Iron at the calcium position in Ca₆Sb₂AsP in P2₁/c (Wyckoff position 4e (0.37, 0.05, 0.25), at the chemical potential limit most favorable to the defect) was studied in r2SCAN+rVV10 with HSE06 band edges, where its defect formation energy at mid-gap equals 2.01 eV.
Sc₂MnGe₂ in C2/m was studied in r²SCAN, where its EFG Vzz (Mn) equals -1.72 ×10²¹ V/m², its EFG asymmetry (Mn) equals 0.91, its magnitude of the Mn quadrupole coupling constant equals 13.7 MHz and its frequency of the uppermost Mn NQR line equals 3.68 MHz.
Within DFT-LDA, TaPtCu in P6̄m2 is found to have a mean density of states in a window of roughly ±0.2 eV centred on EF of 0.567 states/eV per atom and an average band velocity magnitude at EF of 5.590 10⁵ m/s.
Mg₂Ga₃AlO₈ in R3m was studied in PET-OMAD-S (machine-learned potential) (remark: without LO-TO splitting), where its highest Γ-point phonon frequency equals 708 cm-1.
BaNi₃FeO₈ in C2/m (calculated at 300 K) was studied in r2SCAN+U, where its frequency at 50% cumulative lattice thermal conductivity equals 124 cm-1 and its frequency at 90% cumulative lattice thermal conductivity equals 261 cm-1.
A neutral chromium-site vacancy in CrCoSi in Pnma (chromium chemical potential at its upper limit) was studied in r²SCAN, where its E_form equals 2.58 eV.
Within r²SCAN, Na₃Ca₂BiO₆ in Fddd is found to have a V/N of 13.3 A^3/atom. In experiments on it, the volume is 13.41 Å³/atom (294 K, diffraction).
Within r²SCAN, RbDyO₂ in R3̄m (calculated at 300 K) is found to have a third-order anharmonic force in classically sampled thermal configurations as a percent of the harmonic force of 19, a 100 × τ_4ph⁻¹/τ_total⁻¹ for heat-carrying modes of 14 and a tunnelling contribution as a percentage of thermal conductivity of 2.
hafnium dodecaboride in Fm3̄m was studied in r²SCAN, where its square root of the per-axis mean-square displacement (MSD) of Hf at 298 K equals 0.080 Å and its square root of the per-axis mean-square displacement (MSD) of B at 298 K equals 0.064 Å.
Within HSE, Sn on Bi's site in Bi4V2O11 in P-1 (site 2i at 0.26 0.09 0.35) is found to have a trap level Et − Ev (+/0) of 2.44 eV and a trap depth Ec − Et (+/0) of 0.86 eV.
Ca₆HfS₈ in Fm3̄m was studied in r2SCAN with spin–orbit coupling, where its depth of the split-off band below the valence-band maximum equals 0.12 eV, its VB spin splitting equals 0.00 meV, its spin-splitting coefficient αVB equals 0.00 eV Å, its ΔSO (conduction band) equals 0.093 eV and its conduction-band spin splitting equals 0.00 meV.
Within BEEF-vdW, CsScTe2 in P63/mmc is found to have a frequency of the lowest Γ-point optical mode (negative values denote imaginary frequencies) of 30.42 cm-1.
Ga4SnSb2Te in I-42m (at 600 K) was studied in r2SCAN+rVV10, where its lattice thermal conductivity κL equals 6.4 W/mK, its κL (isotopically pure) equals 6.4 W/mK, its κ_lat (grain size 100 nm) equals 3.3 W/mK, its lattice contribution to the thermal diffusivity equals 4.5 mm²/s, its isochoric heat capacity per unit volume equals 1.41 MJ/(m³ K) and its heat-capacity-weighted anharmonic phonon linewidth as a percentage of frequency equals 1.8.
VMoS₂Se₂ in R3m (-1.6% (0001) biaxial strain) was studied in rev-vdW-DF2, where its calculated E_gap equals 0.00 eV.
Within r2SCAN with spin–orbit coupling, Cs₃K₃HgCl₈ in R3̄m is found to have a VB spin splitting of 0.00 meV, a spin-splitting coefficient αVB of 0.00 eV Å, a conduction-band spin splitting of 0.00 meV and a spin-splitting strength α in the conduction band of 0.00 eV Å.
Within r²SCAN, PrMoN₂ in Pnma is found to have a bulk modulus B of 146 GPa.
Rh2Zn11 in I-43m was studied in r²SCAN, where its spectral reflectance R(λ) at 450 nm equals 57 %, its spectral reflectance R(λ) at 550 nm equals 56 %, its spectral reflectance R(λ) at 633 nm equals 59 % and its spectral reflectance R(λ) at 650 nm equals 59 %.
YCuOS in P2₁ was studied in r²SCAN, where its average electron effective mass equals 0.79 m_e.
ordered Hf₀.₅Ti₀.₅Rh in Fm3̄m was studied in r²SCAN, where its average Bader volume of Hf equals 12.8 Å3, its average Bader volume of Ti equals 10.0 Å3 and its average Bader volume of Rh equals 20.6 Å3.
Within r²SCAN, SrPa2N4 in Cmcm is found to have an average Bader charge of Sr of 1.51 e, an average Bader charge of Pa of 2.53 e and an average Bader charge of N of -1.64 e.
Within HSE, NaCaRhH6 in F-43m is found to have a calculated E_gap of 4.20 eV.
Within DFT-LDA, 1T-HfSe2 in P-3m1 (-1% uniaxial strain along [0001]) is found to have a calculated E_gap of 0.38 eV. When unstrained HfSe2 (P-3m1) is measured, the band gap is 1.1 eV.
Ca₂SnSe₃ in P3̄m1 (calculated at 300 K) was studied in r2SCAN+rVV10, where its lattice thermal conductivity κL equals 1.9 W/mK, its κL (isotopically pure) equals 1.9 W/mK, its κ_lat (grain size 100 nm) equals 1.5 W/mK, its lattice contribution to the thermal diffusivity equals 1.2 mm²/s, its isochoric heat capacity per unit volume equals 1.51 MJ/(m³ K) and its heat-capacity-weighted anharmonic phonon linewidth as a percentage of frequency equals 4.0.
Within r2SCAN and r2SCAN+rVV10, SrSe₂F₁₀ in C2/c is found to have an εs of 8.1.